{"formula": "quadruple perovskite Sn4Cu3SrO12", "case": "point defect Ag_Cu, 1 in 6", "xc": "PBEsol+U", "remark": "doubtful: the moment doesn't fit the electron count, so bands are partly filled on this k-mesh", "net spin moment of the cell [μB]": 4.984, "largest spin moment on one atom [μB]": 0.727}
{"formula": "CuLa2CsTeS3", "sg": "Cmcm", "xc": "HSE06 hybrid DFT", "computed band gap [eV]": 2.30}
{"formula": "TiHfSr2O6", "sg": "P4/mcc", "xc": "PBEsol+U", "electron effective mass [electron masses]": 0.79}
{"formula": "YAgCs2Cl6", "sg": "Fm-3m", "xc": "r²SCAN+rVV10", "static dielectric constant": 8.5}
{"formula": "cubic CdS", "sg": "F-43m", "case": "+2.4% biaxial strain in the (001) plane", "xc": "DFT (PBEsol)", "lowest optical phonon at the zone centre (negative if imaginary) [cm⁻¹]": 221.8, "mean lattice thermal conductivity at 300 K [W/(m K)]": 15.92, "lattice thermal conductivity across the c axis at 300 K [W/(m K)]": 16.52, "lattice thermal conductivity along the c axis at 300 K [W/(m K)]": 14.72, "mean lattice thermal conductivity at 300 K with a single isotope of each element [W/(m K)]": 16.80, "measured": "unstrained CdS (greenockite, P63mc): thermal conductivity 14 W/(m K) (in the basal plane); unstrained CdS (wurtzite, P63mc): thermal conductivity 0.16 W/(cm K) (298 K), thermal conductivity 0.2 W/(cm K) (along c)"}
{"formula": "EuF3", "sg": "P63/mmc", "xc": "r²SCAN, with faces that a learned potential relaxed and DFT didn't", "formation energy of a 5 nm particle, from slabs that a learned potential relaxed and DFT didn't [eV per atom]": -3.889}
{"formula": "Zr2VO9P", "sg": "C2/m", "xc": "r2SCAN meta-GGA", "magnetic moment [μB per atom]": 0.00}
{"formula": "TaScMg2O6", "sg": "Pmm2", "xc": "DFT (PBE)", "remark": "without LO-TO splitting", "highest zone-center phonon [cm⁻¹]": 831}
{"formula": "K3TbP2O8", "sg": "P21/m", "xc": "r2SCAN meta-GGA", "formation energy [eV per atom]": -2.84}
{"formula": "ZnSe", "xc": "HSEsol", "computed smallest direct gap [eV]": 2.381, "measured": "band gap 2.67 eV (zincblende)"}
{"formula": "VTiC2", "sg": "P4/mmm", "xc": "DFT (PBEsol)", "density of states within about 0.2 eV of the Fermi level [states/eV per atom]": 0.420, "mean Fermi velocity [10⁵ m/s]": 4.343, "shear modulus (Hill average) [GPa]": 212.4, "Young's modulus (Hill average) [GPa]": 513.9, "elastic constant C11 [GPa]": 565.4, "elastic constant C12 [GPa]": 188.7}
{"formula": "Ba5Fe11O23B", "sg": "P1", "xc": "r2SCAN meta-GGA", "density [g/cm³]": 4.79, "energy above competing phases [meV/atom]": 21, "cohesive energy [eV/atom]": 5.48}
{"formula": "beta-WB", "sg": "Cmcm", "xc": "DFT-LDA", "density of states within about 0.2 eV of the Fermi level [states/eV per atom]": 0.398, "mean Fermi velocity [10⁵ m/s]": 6.647}
{"formula": "AlB2-type HfB2", "sg": "P6/mmm", "case": "at 2.5 GPa", "xc": "r2SCAN meta-GGA", "density of states within about 0.2 eV of the Fermi level [states/eV per atom]": 0.095, "Drude plasma energy (mean over directions) [eV]": 4.856, "Drude plasma energy (in the basal plane) [eV]": 4.936, "Drude plasma energy (along c) [eV]": 4.691, "resistivity times mean free path, ρλ (mean over directions) [10⁻¹⁶ Ω m²]": 21.61, "resistivity times mean free path, ρλ (in the basal plane) [10⁻¹⁶ Ω m²]": 20.93}
{"formula": "Al2GaP2As", "sg": "P3m1", "case": "+3% biaxial strain in the (0001) plane", "xc": "DFT-LDA", "volume [Å³ per atom]": 21.6}
{"formula": "BiBrCl2", "sg": "Cmcm", "xc": "r²SCAN+D4", "density [g/cm³]": 4.75, "energy above competing phases [meV/atom]": 71}
{"formula": "Ga14In22N36:Ca (thickness 800 nm, background doping 4e17 cm⁻³)", "xc": "drift-diffusion with HSE06 capture coefficients and PBE+U band edges corrected to HSE06", "open-circuit voltage [V]": 0.909, "solar efficiency [%]": 5.68}
{"formula": "antiperovskite Sc3AlC", "sg": "Pm-3m", "xc": "LAK", "remark": "doubtful", "density of states within about 0.2 eV of the Fermi level [states/eV per atom]": 0.111}
{"formula": "Na2KBiF6", "sg": "Fm-3m", "xc": "r2SCAN meta-GGA", "computed band gap [eV]": 3.79}
{"formula": "WBeN2", "sg": "R3m", "xc": "r2SCAN meta-GGA", "density-of-states mass of the electrons [mₑ]": 3.07, "electron mass in the lightest direction [mₑ]": 0.65, "electron mass in the heaviest direction [mₑ]": 1.14, "electrons' distance to the next band at their edge [eV]": 0.99, "density-of-states mass of the holes [mₑ]": 0.47, "hole mass in the lightest direction [mₑ]": 0.35}
{"formula": "NaAs", "sg": "P212121", "xc": "r2SCAN meta-GGA", "magnetic moment [μB per atom]": 0.00}
{"formula": "TaAlO4", "sg": "C2/m", "xc": "r2SCAN meta-GGA", "remark": "without LO-TO splitting", "highest zone-center phonon [cm⁻¹]": 954}
{"formula": "AgRhC2O6", "sg": "R-3c", "xc": "the Bethe-Salpeter equation (on r²SCAN's bands)", "total oscillator strength of the first bright exciton [per nm³]": 0.72, "height of the lowest singlet exciton above the lowest triplet [meV]": 486.4, "best-polarised oscillator strength of the first bright exciton [per nm³]": 1.1, "binding energy of the lowest singlet exciton by the Bethe-Salpeter equation [eV]": 1.467, "height of the first bright exciton above the lowest singlet [meV]": 918, "separation of the lowest singlet from the first that isn't dark [meV]": 918}
{"formula": "ZnLi2GeS4", "sg": "Pmn21", "xc": "HSE06 hybrid DFT", "volume [Å³ per atom]": 20.0, "measured": "ZnLi2GeS4 (Pc): volume 19.84 Å³/atom (296 K, diffraction)"}